Computed values

formula  functional  bare plasma frequency ωpl [eV]  √⟨v_F²⟩ [×10⁵ m/s]  bulk resistivity × electron mean free path [×10⁻¹⁶ Ω m²]  spin polarisation of the current [%]  observed
C1b MnNiSb  r²SCAN  5.39  8.07  14.3  91  MnNiSb (F-43m): plasma energy 4.46 eV (film, 300 K, IR reflectance)